Task: estimate the r2SCAN+rVV10 result for Pb2InBr5 in P21/c.
Answer: mean Bader charge (Pb) 1.22 e, mean Bader charge (In) 0.76 e and mean Bader charge (Br) -0.64 e

Task: estimate the r²SCAN result for Ca5Au2Sn in I4/mcm (remark: metallic, and in good metals electrons carry most of the heat).
Answer: bulk over shear modulus 2.04, longitudinal sound speed 3.57 km/s, transverse sound speed 1.94 km/s, mean sound speed 2.17 km/s, Debye temperature 210 K and minimum lattice thermal conductivity 0.44 W/(m K)

Q: What does Boltzmann equation in the hybrid HSE06 give for CsCu3O2 in P-3m1 (remark: relaxed again to a volume 8% larger than its try's)?
A: The mean width of the phonons, as a share of their frequency, in HSE06 at 300 K is 10.8 %.

Q: What does r2SCAN with the coupling to phonons give for Sc2BiTe in Pbcm?
A: The Sommerfeld coefficient γ in r2SCAN is 5.55 mJ/(mol K²).

Q: What does GGA-PBEsol give for AlCrNi2C in P4/mmm?
A: The bulk modulus is 222 GPa.

Q: What does r²SCAN give for KPt2S3 in R-3m (at 600 K)?
A: The cubic forces at classical thermal displacements percent of harmonic is 23, the four phonon percent of heat carrying phonons scattering is 19 and the tunnelling percent of conductivity is 10.

Q: What does r²SCAN give for Fe2Pt5Zn in I4/mmm (on the lattice of Fe2Ni5Zn)?
A: The magnetic moment is 0.7 μB/atom.

Q: What does r²SCAN give for the (100) bismuth scandate surface in C2/m (outermost layer O, subsurface Bi)?
A: The outer atoms move out from slab middle (O) is -0.13 Å.

Q: What does r2SCAN+rVV10 give for K3VTe4 in I-43m?
A: The energy above hull is 51 meV/atom, the cohesive energy is 3.08 eV/atom, the density is 3.85 g/cm³ and the formation energy with spin-orbit coupling is -0.866 eV/atom.

Q: What does r2SCAN+rVV10 give for alpha-As2Te3 in C2/m?
A: The bulk modulus is 26 GPa.
Experimentally, it has a bulk modulus of 24 GPa (powder, high-pressure X-ray diffraction).

Q: What does r²SCAN give for strontium subnitride in R-3m?
A: The resistivity at 300 K (a) is 5.8 μΩ cm and the resistivity at 300 K (c) is 94 μΩ cm.

Q: What does r²SCAN give for Rb2U3NpO12 in R-3m?
A: The magnetic moment is 0.1 μB/atom.